DFT results

compound  space group  case  functional  remark  result  measured
rhombohedral MgZn3O4 (magnesium zinc oxide)  R3m  -  TASK  -  theoretical energy difference ΔEg between the smallest direct and fundamental band gaps in TASK 0.00 eV  -
orthorhombic CsRb2LiO2 (cesium rubidium lithium oxide)  Pnnm  -  HSE06  -  theoretical minimum vertical gap between the valence and conduction bands 3.19 eV; theoretical fundamental gap including spin–orbit effects 3.04 eV  -
BaZr(IO3)6  P-1  -  r2SCAN  -  ⟨V_Bader⟩(Ba) 24.1 Å³; ⟨V_Bader⟩(Zr) 9.9 Å³; ⟨V_Bader⟩(I) 17.6 Å³; ⟨V_Bader⟩(O) 16.2 Å³  -
SrAg2PuCl8  P-1  -  r²SCAN+rVV10  -  E_above_hull 56 meV atom⁻¹; cohesive energy 3.67 eV/atom; crystal density 4.21 g/cc; ΔHf (incl. SOC) -1.806 eV/atom  -
LaPO4  P6222  -  r2SCAN  -  Fröhlich α (holes) 7.59; mean energy of the longitudinal polar phonons 58 meV  -
GdF3  Pnma  at 300 K  r2SCAN  -  third- to second-order force ratio F3/F2 in percent at classical thermal displacements 16; percentage of the inverse lifetime of heat-carrying phonons due to four-phonon collisions 4; percentage contribution of tunneling to thermal conductivity 10  -
monoclinic As2 S1 Se2  C2/m  -  r²SCAN + spin-orbit coupling  The undoped crystal's own electrons and holes change the coefficient by 10 μV/K or more up to 10¹⁸ per cm³ at 600 K and up to 10¹⁹ at 900 K, and the second set's often at heavier doping and lower temperature too. Those values, of which some even have their sign reversed, hang on the gap, and on giving electrons and holes the same relaxation time. r2SCAN usually makes a gap too narrow. HSE06 gives these bands a gap of 1.08 eV  undoped thermopower S at 600 K with relaxation time inversely proportional to the DOS -596 μV/K; undoped thermopower S at 900 K with relaxation time inversely proportional to the DOS -416 μV/K  -
orthorhombic gadolinium scandate  Pnma  -  LDA  -  lattice parameter a 5.671 angstrom; b-axis lattice constant 7.807 angstrom; unit cell dimension c 5.395 angstrom  a = 5.745, b = 7.931, c = 5.481 Å (orthorhombic perovskite, Pnma setting, powder X-ray diffraction, on the paper's own axes)
trigonal Ge3 Se2 Te1  P3m1  electrons  r²SCAN + spin-orbit coupling  The undoped crystal's own electrons and holes change the coefficient by 10 μV/K or more up to 10¹⁸ per cm³ at 600 K and up to 10¹⁹ at 900 K, and the second set's often at heavier doping and lower temperature too. Those values hang on the gap, and on giving electrons and holes the same relaxation time. r2SCAN usually makes a gap too narrow. HSE06 gives these bands a gap of 0.55 eV  highest power factor normalised by the relaxation time at 300 K with a Seebeck coefficient of magnitude no less than 100 microvolts per K 9.9 ×10¹⁰ W/(m K² s)  -
tetragonal Ca4CuZn intermetallic  P4/mmm  -  r2SCAN  -  absorptive part of the interband relative permittivity at 3 eV 3.7; absorptive part of the interband relative permittivity at 5 eV 3.4  -
tetragonal YIn2GaN4 (yttrium indium gallium nitride)  P-42m  with the lattice vectors of YScIn2N4  HSE06  -  theoretical band gap 1.5 eV  -
monoclinic Ga1 Li1 S1 Se1  Cc  -  r2SCAN  -  E_above_hull 3 meV atom⁻¹; cohesive energy 3.60 eV/atom; crystal density 3.61 g/cc  -
tetragonal Ag2InGaS4 (silver indium gallium sulfide)  I-4  Sn_In defect, growth conditions most conducive to defect formation  r²SCAN with HSE06 band edges  further charges may be stable  defect formation energy at mid-gap 0.29 eV  -
tetragonal LaYGa intermetallic  P4/nmm  -  r2SCAN  -  enthalpy of formation -0.5 eV/atom  -
α-triphosphorus pentanitride  C2/c  -  GW (G0W0@r²SCAN)  -  theoretical band gap 6.0 eV  P3N5 (amorphous): optical gap = 5.1 eV (film, approximate value)
hexagonal Hf3Sc3CoSb2 (hafnium scandium cobalt antimonide)  P-62m  -  SG4  -  C33 121.2 GPa; C44 71.00 GPa; ν (Hill average) 0.283; aggregate compressional wave velocity VP 4.406 km s⁻¹; polycrystalline transverse sound velocity 2.424 km s⁻¹; Debye temperature from elastic constants 293.4 K  -
orthorhombic LiRuO2 (lithium ruthenium oxide)  Pnnm  -  r2SCAN  metallic, and in good metals electrons carry most of the heat  Pugh's ductility index (B/G) 1.82; longitudinal speed of sound 7.41 km s⁻¹; speed of sound (transverse waves) 4.18 km s⁻¹; average sound velocity 4.65 km s⁻¹; TD 673 K; minimum lattice thermal conductivity 2.1 W/(m K)  -
orthorhombic LiAm2O3 (lithium americium oxide)  Immm  -  HSE06  -  theoretical band gap 0.0 eV  -
hexagonal lanthana  P-3m1  O_i-Ge_La  HSE06  the host may rearrange around Ge_La–O_i(-3)  total spin moment for q = -3 0 μB  -
NbN(10-10) (P-6m2)/FeNi3(110) (Pm-3m) interface  -  -  r²SCAN+rVV10  -  interface separation energy 2.72 J/m^2; shortest nearest-neighbour distance across the interface 1.84 angstrom; interfacial contact potential 1.32 eV  -
FeSbO4  I41md  (310) surface  r2SCAN  may be polar  surface energy 1.4 J/m^2  -
rhombohedral Cs2URe3O12 (cesium uranium rhenium oxide)  R-3m  -  r²SCAN+U  -  net magnetization 0.11 T; spin polarization at the Fermi level 8 %  -
orthorhombic Br1 Cl3 Mg1 Tl2  Immm  -  r²SCAN+rVV10  -  electron effective mass m* 0.61 m_e  -
trigonal La6Co2Pd intermetallic  P-31m  -  r²SCAN+rVV10  -  real dielectric function ε1(633 nm) -2.0; absorptive part ε2 of the complex permittivity for 633 nm light 15  -
tetragonal Ti8N7 (titanium nitride)  P4/mmm  -  r2SCAN  -  volume per atom 10 Å^3/atom  -
triclinic C4H2ClF6N3O  P-1  -  r²SCAN+rVV10 shifted to the HSE06 gap  -  static refractive index n(0) 1.62; ion-clamped dielectric constant 2.63; n at 589 nm 1.66; long-wavelength Δn 0.374; Δn(589 nm) 0.441; Abbe no. 22  -
YGe(001) (Cmcm)/TiSi(001) (Pnma) interface  -  -  r²SCAN+rVV10  -  interface separation energy 1.75 J/m^2; shortest nearest-neighbour distance across the interface 2.34 angstrom; interfacial contact potential -0.655 eV  -
Ba2RuFeO6  Fm-3m  -  AM05  -  theoretical band gap 0.0 eV  -
hcp krypton  -  pressurized to 1.5 GPa  BEEF-vdW  -  bulk modulus B 11 GPa  Kr (fcc, Fm-3m) at ambient pressure: bulk modulus = 3.5 GPa (0 K, adiabatic)
tetragonal Li4UO5 (lithium uranium oxide)  I4/m  -  r2SCAN  -  mh (∥ ab) 6.2 m_e; mh* along c 3.9 m_e  -
TaAu  Cmme  at 20 GPa  MACE-MPA-0 (machine-learned potential)  doubtful: it relaxed to a cell whose proportions differ from the given one's by over 8%  minimum optical phonon frequency ω_min at the Γ point (imaginary modes negative) 61.93 cm⁻¹  -
monoclinic P1 Se5 Zr4(0 0 1) surface  C2/m  outermost layer a half-occupied layer of Se, subsurface Se and Zr  r2SCAN  -  surface energy 0.4 J/m^2  -